TmRuSi in Pnma
functional: DFT-r2SCAN
Vzz(Ru): 5.90 ×10²¹ V/m²
Ru-site field-gradient asymmetry parameter: 0.28
Ru quadrupolar coupling magnitude: 65.6 MHz
max. NQR freq. (Ru): 19.4 MHz
Vzz(Si): 2.25 ×10²¹ V/m²
Si-site field-gradient asymmetry parameter: 0.26

SrSnN in P4/nmm
functional: DFT-r2SCAN
Vzz(N): 5.06 ×10²¹ V/m²
N-site field-gradient asymmetry parameter: 0.00
N quadrupolar coupling magnitude: 2.50 MHz
max. NQR freq. (N): 1.87 MHz

CuPO3 in Pbcm
functional: r2SCAN+rVV10
Vzz(Cu): -7.34 ×10²¹ V/m²
Cu-site field-gradient asymmetry parameter: 0.26
Cu quadrupolar coupling magnitude: 39.0 MHz
max. NQR freq. (Cu): 19.7 MHz
Vzz(P): -6.78 ×10²¹ V/m²
P-site field-gradient asymmetry parameter: 0.16

La3Sn in Pm-3m
functional: DFT-r2SCAN
Vzz(La): 13.4 ×10²¹ V/m²
La-site field-gradient asymmetry parameter: 0.00
La quadrupolar coupling magnitude: 66.8 MHz
max. NQR freq. (La): 14.3 MHz
Vzz(Sn): 0.00 ×10²¹ V/m²

CsAu2PSe4 in I222
functional: r2SCAN+rVV10
Vzz(Cs): 4.08 ×10²¹ V/m²
Cs-site field-gradient asymmetry parameter: 0.49
Cs quadrupolar coupling magnitude: 0.339 MHz
max. NQR freq. (Cs): 0.071 MHz
Vzz(P): -0.73 ×10²¹ V/m²
P-site field-gradient asymmetry parameter: 0.19

LiGaO2 in Pna21
functional: DFT-r2SCAN
Vzz(Li): -0.043 ×10²¹ V/m²
Li-site field-gradient asymmetry parameter: 0.50
Li quadrupolar coupling magnitude: 0.042 MHz
max. NQR freq. (Li): 0.022 MHz
Vzz(Ga): -1.26 ×10²¹ V/m²
Ga-site field-gradient asymmetry parameter: 0.29
observed: field gradient asymmetry = 0.37 (for Ga, by solid-state NMR, on a powder)

La2Au3Zn in Fmmm
functional: DFT-r2SCAN
Vzz(Zn): 10.4 ×10²¹ V/m²
Zn-site field-gradient asymmetry parameter: 0.06
Zn quadrupolar coupling magnitude: 30.6 MHz
max. NQR freq. (Zn): 9.17 MHz

La2RuPt3Ge4 in P-4m2
functional: DFT-r2SCAN
Vzz(La): 3.87 ×10²¹ V/m²
La-site field-gradient asymmetry parameter: 0.32
La quadrupolar coupling magnitude: 19.3 MHz
max. NQR freq. (La): 4.08 MHz
Ru-site field-gradient asymmetry parameter: 0.00

HfTi6Sn6 in P6/mmm
functional: DFT-r2SCAN
Vzz(Hf): -10.6 ×10²¹ V/m²
Hf-site field-gradient asymmetry parameter: 0.00
Hf quadrupolar coupling magnitude: 864 MHz
max. NQR freq. (Hf): 185 MHz
Vzz(Ti): -3.98 ×10²¹ V/m²
Ti-site field-gradient asymmetry parameter: 0.50

LaYCu2 in Amm2
functional: DFT-r2SCAN
Vzz(La): -5.87 ×10²¹ V/m²
La-site field-gradient asymmetry parameter: 0.53
La quadrupolar coupling magnitude: 29.2 MHz
max. NQR freq. (La): 6.08 MHz
Vzz(Y): 4.30 ×10²¹ V/m²
Y-site field-gradient asymmetry parameter: 0.15

Na2TlGa3I6 in C2/m
functional: r2SCAN+rVV10
Vzz(Na): -0.20 ×10²¹ V/m²
Na-site field-gradient asymmetry parameter: 0.07
Na quadrupolar coupling magnitude: 0.513 MHz
max. NQR freq. (Na): 0.256 MHz
Vzz(Tl): 4.85 ×10²¹ V/m²
Tl-site field-gradient asymmetry parameter: 0.65

Pd2Cu5Au5 in C2/m
functional: DFT-r2SCAN
Vzz(Pd): 1.04 ×10²¹ V/m²
Pd quadrupolar coupling magnitude: 16.7 MHz
max. NQR freq. (Pd): 4.92 MHz

CuIn2PSe2 in I-4m2
functional: r2SCAN+rVV10
Vzz(Cu): -0.31 ×10²¹ V/m²
Cu-site field-gradient asymmetry parameter: 0.00
Cu quadrupolar coupling magnitude: 1.65 MHz
max. NQR freq. (Cu): 0.823 MHz
Vzz(In): 4.48 ×10²¹ V/m²
In-site field-gradient asymmetry parameter: 0.95

CoSiF6·6H2O in P-1
functional: r2SCAN+U+rVV10
Vzz(Co): 10.8 ×10²¹ V/m²
Co-site field-gradient asymmetry parameter: 0.11
Co quadrupolar coupling magnitude: 110 MHz
max. NQR freq. (Co): 23.4 MHz
Vzz(Si): 0.097 ×10²¹ V/m²
Si-site field-gradient asymmetry parameter: 0.81

Sc4NS3 in Cmmm
functional: DFT-r2SCAN
Vzz(N): -0.69 ×10²¹ V/m²
N-site field-gradient asymmetry parameter: 0.51
N quadrupolar coupling magnitude: 0.339 MHz
max. NQR freq. (N): 0.297 MHz

FeInAlF6 in C2
functional: r2SCAN+U
Vzz(Fe): 17.7 ×10²¹ V/m²
Fe-site field-gradient asymmetry parameter: 0.64
Vzz(In): -2.63 ×10²¹ V/m²
In-site field-gradient asymmetry parameter: 0.17
In quadrupolar coupling magnitude: 49.2 MHz
max. NQR freq. (In): 8.17 MHz

ZnAlSb2 in I-42d
functional: r2SCAN+rVV10
Vzz(Zn): 0.70 ×10²¹ V/m²
Zn-site field-gradient asymmetry parameter: 0.00
Zn quadrupolar coupling magnitude: 2.07 MHz
max. NQR freq. (Zn): 0.620 MHz
Vzz(Al): 0.19 ×10²¹ V/m²
Al-site field-gradient asymmetry parameter: 0.00

RbMgInO3 in Cmcm
functional: DFT-r2SCAN
Vzz(Rb): 11.8 ×10²¹ V/m²
Rb-site field-gradient asymmetry parameter: 0.00
Rb quadrupolar coupling magnitude: 38.1 MHz
max. NQR freq. (Rb): 19.1 MHz
Vzz(Mg): -0.27 ×10²¹ V/m²
Mg-site field-gradient asymmetry parameter: 0.54

Ni2Ga in C2/m
functional: DFT-r2SCAN
Vzz(Ga): 2.91 ×10²¹ V/m²
Ga-site field-gradient asymmetry parameter: 0.25
Ga quadrupolar coupling magnitude: 12.0 MHz
max. NQR freq. (Ga): 6.07 MHz

InSiAs in Imm2
functional: r2SCAN+rVV10
Vzz(In): -10.9 ×10²¹ V/m²
In-site field-gradient asymmetry parameter: 0.14
In quadrupolar coupling magnitude: 204 MHz
max. NQR freq. (In): 34.0 MHz
Vzz(As): 6.97 ×10²¹ V/m²
As-site field-gradient asymmetry parameter: 0.68

Y5Mn2Bi in I4/mcm
functional: DFT-r2SCAN
Vzz(Mn): -3.63 ×10²¹ V/m²
Mn-site field-gradient asymmetry parameter: 0.25
Mn quadrupolar coupling magnitude: 28.9 MHz
max. NQR freq. (Mn): 8.57 MHz
Vzz(Bi): 0.86 ×10²¹ V/m²
Bi-site field-gradient asymmetry parameter: 0.00

MgCu4Al in F-43m
functional: DFT-r2SCAN
Vzz(Mg): 0.00 ×10²¹ V/m²
Vzz(Cu): -6.49 ×10²¹ V/m²
Cu-site field-gradient asymmetry parameter: 0.00
Cu quadrupolar coupling magnitude: 34.5 MHz
max. NQR freq. (Cu): 17.3 MHz
Vzz(Al): 0.00 ×10²¹ V/m²

K2WBr2Cl4 in I4/m
functional: r2SCAN+U+rVV10
Vzz(Br): 25.3 ×10²¹ V/m²
Br-site field-gradient asymmetry parameter: 0.00
Br quadrupolar coupling magnitude: 189 MHz
max. NQR freq. (Br): 94.5 MHz
Vzz(Cl): 11.3 ×10²¹ V/m²
Cl-site field-gradient asymmetry parameter: 0.34

silver titanate in C2/c
functional: DFT-r2SCAN
Vzz(Ti): -1.53 ×10²¹ V/m²
Ti-site field-gradient asymmetry parameter: 0.90
Ti quadrupolar coupling magnitude: 9.14 MHz
max. NQR freq. (Ti): 1.79 MHz

AgSb2F11 in I4/mcm
functional: DFT-r2SCAN
Vzz(Ag): 2.10 ×10²¹ V/m²
Ag-site field-gradient asymmetry parameter: 0.00
Vzz(Sb): 10.9 ×10²¹ V/m²
Sb-site field-gradient asymmetry parameter: 0.03
Sb quadrupolar coupling magnitude: 144 MHz
max. NQR freq. (Sb): 43.1 MHz

KSnPS4 in P2_1/c
functional: DFT-r2SCAN
Vzz(P): -1.47 ×10²¹ V/m²
P-site field-gradient asymmetry parameter: 0.96

Tl3USn2S6 in C2/m
functional: r2SCAN+rVV10
Vzz(Sn): -0.67 ×10²¹ V/m²
Sn-site field-gradient asymmetry parameter: 0.07

CeYS3 in Pnma
functional: DFT-r2SCAN
Vzz(Y): -2.86 ×10²¹ V/m²
Y-site field-gradient asymmetry parameter: 1

Ag2PbTiF8 in P2/m
functional: DFT-r2SCAN
Vzz(Ag): 10.4 ×10²¹ V/m²
Ag-site field-gradient asymmetry parameter: 0.05
Vzz(Pb): -22.8 ×10²¹ V/m²
Pb-site field-gradient asymmetry parameter: 0.23
Vzz(Ti): 4.27 ×10²¹ V/m²
Ti-site field-gradient asymmetry parameter: 0.57

LaRu2GeP in I4mm
functional: DFT-r2SCAN
Vzz(La): -11.1 ×10²¹ V/m²
La-site field-gradient asymmetry parameter: 0.00
La quadrupolar coupling magnitude: 55.4 MHz
max. NQR freq. (La): 11.9 MHz
Vzz(Ru): 2.55 ×10²¹ V/m²
Ru-site field-gradient asymmetry parameter: 0.66

Y2AuSn in P2_1/m
functional: DFT-r2SCAN
Vzz(Sn): 2.73 ×10²¹ V/m²
Sn-site field-gradient asymmetry parameter: 0.79

CaPdZn3 in Cmcm
functional: DFT-r2SCAN
Vzz(Ca): -1.28 ×10²¹ V/m²
Ca-site field-gradient asymmetry parameter: 0.51
Ca quadrupolar coupling magnitude: 1.26 MHz
max. NQR freq. (Ca): 0.262 MHz
Vzz(Pd): 1.92 ×10²¹ V/m²
Pd-site field-gradient asymmetry parameter: 0.29